Computed values

1. As<sub>2</sub>Pd<sub>7</sub>Sc in I4/mmm, tetragonal: r2SCAN elastic constant (C11) 204 GPa, elastic constant (C12) 128 GPa, elastic constant (C13) 131 GPa, elastic constant (C33) 197 GPa, elastic constant (C44) 61.9 GPa, elastic constant (C66) 36.4 GPa
2. Pd<sub>9</sub>SbSi<sub>2</sub> in P4/mmm, tetragonal: r2SCAN width of hyperbolic range 0.00 eV, mean interband ε2 from 800 to 2500 nm 34
3. AlCu<sub>2</sub>GaSe<sub>4</sub> in I-42m, tetragonal, V<sub>Cu</sub>, optimal growth conditions for forming the defect: r2SCAN with HSE06 band edges formation energy with Fermi level in mid gap -0.27 eV
4. n = 3 Ruddlesden–Popper O<sub>10</sub>Sr<sub>4</sub>Ti<sub>3</sub>, electron carriers: r2SCAN + SOC highest power factor over relaxation time (300 K) 8.2 ×10¹⁰ W/(m K² s), highest power factor over relaxation time (600 K) 18 ×10¹⁰ W/(m K² s), highest power factor over relaxation time (900 K) 31 ×10¹⁰ W/(m K² s)
5. RhZnZr<sub>2</sub> in Amm2, orthorhombic: r2SCAN plasma frequency 2.65 eV, rms Fermi velocity 2.69 ×10⁵ m/s, resistivity times mean free path 20.8 ×10⁻¹⁶ Ω m², lowest plasma frequency 1.52 eV, highest plasma frequency 3.55 eV, resistivity times mean free path along best axis 12.7 ×10⁻¹⁶ Ω m²
6. CGaLi in P6<sub>3</sub>/mmc, hexagonal: PET-OMAD-S (machine-learned potential) formation energy 0.24 eV per atom
7. CoGa<sub>5</sub>U in P4/mmm, tetragonal: r2SCAN vibrational free energy (50 K) 28 meV/atom, vibrational free energy (100 K) 24 meV/atom, vibrational free energy (200 K) 4 meV/atom, vibrational free energy (298 K) -27 meV/atom, vibrational free energy (600 K) -166 meV/atom, vibrational free energy (1000 K) -409 meV/atom
8. cubic rubidium trifluoromanganate: r2SCAN+U elastic constant (C11) 122 GPa, elastic constant (C12) 42.6 GPa, elastic constant (C44) 30.1 GPa; vs lab value: C11 = 117.4 GPa (300 K, continuous-wave ultrasonic transmission), C12 = 42.1 GPa (single crystal, 298 K, adiabatic), C44 = 31.93 GPa (single crystal, 300 K, sound velocity)
9. HLi<sub>3</sub>O<sub>5</sub>Te in P-1, triclinic: r2SCAN density 4.09 g/cm³, energy above competing phases 39 meV/atom, cohesive energy 4.02 eV/atom
10. Mg2Al3VS8 in R-3m: r2SCAN energy above hull 33 meV/atom, cohesive energy 4.39 eV/atom, density 2.73 g/cm³
11. FeSi-type OsSi in P213: r2SCAN lattice constant a 4.764 Å, density 13.41 g/cm³, mean distance to the nearest neighbour 2.376 Å; vs lab value: a = 4.729 Å, density = 13.71 g/cm³ (FeSi type)
12. Gd<sub>3</sub>LaS<sub>6</sub> in P2<sub>1</sub>/m, monoclinic: r2SCAN shifted to the HSE06 gap calculated onset above band gap 0.67 eV, onset of direct absorption at 10 per μm 3.47 eV, direct absorption at 589 nm 0.021 per μm, efficiency of an ideal solar cell 0.5 μm thick by direct absorption 8.6 %
13. rhombohedral diantimony triselenide, electron carriers: HSE06 + SOC Seebeck coefficient at 300 K (doping 1e+18 per cm³) -227 μV/K, Seebeck coefficient at 300 K (doping 1e+19 per cm³) -94 μV/K, Seebeck coefficient at 300 K (doping 1e+20 per cm³) -45 μV/K
14. HfTeS in C2/m: r2SCAN+rVV10 elastic constant (C44) 42.6 GPa, elastic constant (C55) 5.4 GPa, elastic constant (C66) 0.2 GPa, elastic constant (C15) -0.1 GPa, elastic constant (C25) -0.3 GPa, elastic constant (C35) -1.8 GPa
15. AuGe<sub>2</sub>Zr in P4/nmm, tetragonal: r2SCAN permittivity at 633 nm (ε1) -2.7, permittivity at 633 nm (ε2) 27
16. Br<sub>4</sub>CaK<sub>2</sub> in I4/mmm, tetragonal, lattice parameters set to Rb<sub>2</sub>CaBr<sub>4</sub> values: r2SCAN hole mass (harmonic mean over directions) 2.087 m_e
17. Cs<sub>2</sub>Pa<sub>2</sub>PuTe<sub>6</sub> in C2/m, monoclinic: r2SCAN+rVV10 electrons per atom (filled shells, Pu 5f) 5.6, band centre from the Fermi level (filled shells, Pu 5f) -0.79 eV, electrons per atom (filled shells, Te 5s) 1.7, band centre from the Fermi level (filled shells, Te 5s) -11.49 eV, electrons per atom (filled shells, Te 5p) 4.5, band centre from the Fermi level (filled shells, Te 5p) -3.01 eV
18. TaSbO4 in Pna21: r2SCAN spontaneous polarisation 27.9 μC/cm², switching barrier upper bound 1.2 meV/atom, polar well depth upper bound 1.2 meV/atom, ideal switching field upper bound 0.8 MV/cm, non-polar reference's energy above the crystal 1.2 meV/atom
19. Ba<sub>2</sub>BiOSbSr<sub>2</sub> in I4mm, tetragonal, 300 K: r2SCAN+rVV10 median speed (heat carriers along the best direction) 1.5 km/s, median lifetime (heat carriers along the best direction) 8.7 ps
20. La<sub>2</sub>N<sub>6</sub>SrTa<sub>2</sub>(001) surface in I4/mmm, tetragonal, terminated by a half layer of Sr over 2 N: r2SCAN (remark: The ionisation energy lies outside the usual range, so it may be wrong) calculated gap at face 0.12 eV
21. MgCoO2 in P21/m: r2SCAN+U and HSE06 strongest infrared line 393 cm-1, strongest infrared line's intensity 548 km/mol, total infrared intensity 2392 km/mol, highest polar longitudinal frequency 671 cm-1
22. Cu<sub>3</sub>S<sub>2</sub>Te<sub>2</sub>V in Cmm2, orthorhombic: r2SCAN volume 22.5 Å³ per atom
23. triboron silicide in Imma, orthorhombic: r2SCAN energy above hull 0.0 meV/atom, cohesive energy 5.85 eV/atom, density 2.47 g/cm³; vs lab value: density = 2.52 g/cm³ (orthorhombic)
24. Y2PtSe in R-3m: r2SCAN nearest neighbours (Y–Pt) 2.83 Å, nearest neighbours (Y–Se) 2.99 Å